Computed values

| Crystal | Symmetry | System | Theory | Remark | Result | measured |
|---|---|---|---|---|---|---|
| Ba2F2IBr | P21/m, monoclinic | 2/2 superlattice | PBEsol | - | average volume per atom 26 Å³/atom | - |
| SeO2 | P41212 | - | r2SCAN+rVV10 | - | highest Γ-point phonon frequency without LO–TO splitting 853 cm-1 | - |
| Ba8Hf7TiO24 | P4mm, tetragonal | - | r2SCAN | - | net magnetic moment μ 0.0 μ_B/atom | - |
| Pa3USb5 | P63/mcm, hexagonal | - | PBE | - | net magnetic moment μ 0.7 μ_B/atom | - |
| ordered Ta0.5Nb0.5C | R-3m, rhombohedral | - | r2SCAN | - | ⟨ε2^inter⟩ (λ = 800–2500 nm) 20.2; ⟨σ_abs⟩/V over the 700–1350 nm band for a small sphere in H₂O 4.6 μm² per μm³; ⟨σ_abs⟩/V over the 400–700 nm band for a small sphere in H₂O 24.3 μm² per μm³ | - |
| NaCrAs | P4/nmm | - | r2SCAN+rVV10 | - | density ρ 4.30 g/cm³; decomposition energy (negative if stable) -3 meV atom⁻¹; atomization energy per atom 3.07 eV/atom; total DOS at the Fermi energy 0.50 per eV per atom | - |
| Li3MgPt2Ge2 | P-4m2 | - | r2SCAN | - | smallest principal value of ħω_p 6.36 eV; α_sol (flat surface) 28 %; plasmonic quality factor −ε1/ε2 at 633 nm 3.09; reflectivity R(λ = 633 nm) 83 %; T_vis (daylight, 10 nm thick film) 74 % | - |
| gamma titanium monoaluminide | - | pressurized to 6 GPa | PBEsol | - | θD^el 577.9 K | - |
| BeVO2 | P3m1, trigonal | - | r2SCAN+U | - | ΔEf -2.4 eV/atom | - |
| HfZr2TiO8 | Amm2, orthorhombic | - | SevenNet-l3i5 (machine-learned potential) | - | average volume per atom 11 Å³/atom | - |
| Fe7SnN2 | I-42m, tetragonal | - | r2SCAN | - | current polarization (j_↑ − j_↓)/(j_↑ + j_↓) 0.0 %; smallest principal plasma frequency 1.35 eV; largest principal value of the plasma frequency tensor 1.95 eV; ρ0λ 40.6 10⁻¹⁶ Ω m²; (ρλ)_min (best transport axis) 29.8 10⁻¹⁶ Ω m²; (ρλ)_max (worst axis) 49.6 10⁻¹⁶ Ω m² | - |
| Cs2AsF5 | I4mm, tetragonal | - | r2SCAN | - | net magnetic moment μ 0.0 μ_B/atom | - |
| Hg9O2 | C2/m, monoclinic | - | r2SCAN+rVV10, for the best-conducting or the mean polarisation | above a zero of ε1 at 5.86 eV that is too damped to count | lowest plasmon energy for the most conductive or the average polarisation 7.01 eV | - |
| Ti3Pt | Pm-3m, cubic | - | r2SCAN | - | average volume per atom 16 Å³/atom | Ti3Pt (Pm-3n): volume = 15.91 Å³/atom (diffraction) |
| ordered AlTe0.5Se0.5 | R3m, rhombohedral | - | PBEsol+D3(BJ) | - | calculated minimum vertical band gap 1.167 eV | - |
| Li13Pb3 | R-3m, rhombohedral | - | r2SCAN | - | root-mean-square band velocity at EF 5.17 10⁵ m/s; ratio of the second-smallest to the smallest plasma frequency 1.3 | - |
| Cs2GaH3 | Cmcm, orthorhombic | - | HSEsol | - | average volume per atom 25 Å³/atom | - |
| CuAs2O6 | C2/m, monoclinic | - | r2SCAN | - | density ρ 5.75 g/cm³; atomization energy per atom 4.12 eV/atom | - |
| CaC2 (calcium acetylide) | I4/mmm, tetragonal | - | r2SCAN | - | softest optical mode frequency at q = 0 (negative if unstable) 235.4 cm-1 | - |
| CsGaS2-mC16 | C2/c | - | r2SCAN | - | electronic dielectric constant 3.67 | - |
| CoIrH6 | R-3, rhombohedral | NSP calculation | r2SCAN | - | density ρ 8.43 g/cm³; atomization energy per atom 3.04 eV/atom | - |
| ordered Rb0.6Na0.4Br | I4/mmm, tetragonal | pressurized to 8 GPa | PBE | doubtful | reciprocal of the direction-averaged inverse hole effective mass 1.492 m₀ | - |
| hcp titanium | - | - | PBEsol | - | θD^el 402.9 K | Debye temperature = 420 K (low-temperature value) |
| B20 cobalt monosilicide | P213, cubic | - | PET-OMAD-S (machine-learned potential) | - | aggregate compressional wave velocity VP 7.503 km/s; polycrystalline transverse sound velocity 4.183 km/s; θD^el 632.5 K | Debye temperature = 625 K (single crystal, from elastic constants, from measured low-temperature elastic constants) |